Simulation summary

At the r2SCAN+rVV10 level, VSeBr (C2/m) shows an atomic volume of 23.3 Å^3/atom.
At the GGA-PBEsol level, MoAu3Zn2 (P4/mmm) shows a lowest ω_opt(Γ) (< 0 if imaginary) of 47.75 1/cm.
According to r²SCAN, La2C2P4ClF (Pm) (remark: doubtful: the gap is so narrow that the bands may be inverted) has a harmonic mean of the directional hole effective masses of 0.299 m₀.
At the r²SCAN level, YAg2Al (Fm-3m) shows a reflectance (λ = 450 nm) of 52 %, a reflectance (λ = 550 nm) of 58 %, a reflectance (λ = 633 nm) of 50 % and a reflectance (λ = 650 nm) of 48 %.
At the r2SCAN+rVV10 shifted to the HSE06 gap level, Ra2Po3 (P-1) shows a refractive index n (λ → ∞) of 3.24, an optical permittivity ε_opt of 10.5, a long-wavelength birefringence of 1.867, a Δn(589 nm) of 0.014, a photon energy hν at the 1 per micron onset of direct absorption of 1.36 eV and a theoretical optical absorption onset relative to E_g of 0.28 eV.
According to r²SCAN, Rb2ThF6 (P-62m) (at 300 K) has a median speed of the phonons responsible for heat conduction along the hardest heat-flow direction of 1.4 km/s and a κ-weighted median phonon lifetime for transport along the least conductive direction of 7.9 ps.
At the r²SCAN level, Ti3MnGa2C2 (P3m1) shows a density ρ of 5.77 g/cm³.
According to SOGGA, substitutional Cr on the Fe site in FeCo2S4 (I41/amd) (substitution level 1/4) has a N(E) within ~0.4 eV of E_F of 0.721 states/eV per atom.
According to r2SCAN+rVV10 shifted to the HSE06 gap, C28H32CdO9 (C2) has a refractive index n (λ → ∞) of 1.77, an optical permittivity ε_opt of 3.14, a n(589 nm) of 1.83, a long-wavelength birefringence of 0.317, a Δn(589 nm) of 0.387 and an Abbe value of 16.
At the r²SCAN level, Sc8RuSn2 (Immm) shows a Ru local moment of -0.14 Bohr magnetons and a Sn local moment of -0.08 Bohr magnetons.
At the r2SCAN+SOC level, ordered In0.5Ga2.5As2 (R3m) (remark: The undoped crystal's own electrons and holes change the coefficient by 10 μV/K or more up to 10²⁰ per cm³ at 300 K, up to 10²⁰ at 600 K and up to 10²⁰ at 900 K, and the second set's often at heavier doping and lower temperature too. Those values, of which some even have their sign reversed, hang on the overlap, and on giving electrons and holes the same relaxation time. r2SCAN can close a real gap. HSE06 gives these bands no gap) shows a S (undoped, τ ∝ 1/DOS, 300 K) of -15 μV K⁻¹, a S (undoped, τ ∝ 1/DOS, 600 K) of -27 μV K⁻¹ and a S (undoped, τ ∝ 1/DOS, 900 K) of -35 μV K⁻¹.
At the r²SCAN level, FeTl3 (P42/mnm) shows a lowest ω_opt(Γ) (< 0 if imaginary) of 20.18 1/cm.
According to r2SCAN+rVV10, Ca3Ni (Cmcm) has an absorptive part of the interband relative permittivity at 0.5 eV of 77, an absorptive part of the interband relative permittivity at 0.75 eV of 51, an absorptive part of the interband relative permittivity at 1 eV of 28, an absorptive part of the interband relative permittivity at 1.25 eV of 18, an absorptive part of the interband relative permittivity at 1.5 eV of 15 and an absorptive part of the interband relative permittivity at 2 eV of 11.
According to r²SCAN, Hf2PdAl3 (P63/mmc) has a ΔH_f of -0.68 eV/atom.
At the r2SCAN+rVV10 level, C3H12CuN2O9S (P-1) shows an atomic volume of 9.0 Å^3/atom. Measurements on it find a volume of 9.24 Å³/atom (120 K, diffraction).
At the r2SCAN+rVV10 level, TlAgSbBr5 (C2/c) shows a Sb quadrupolar coupling constant C_Q (absolute value) of 76.4 MHz and a highest-frequency Sb NQR line of 20.4 MHz.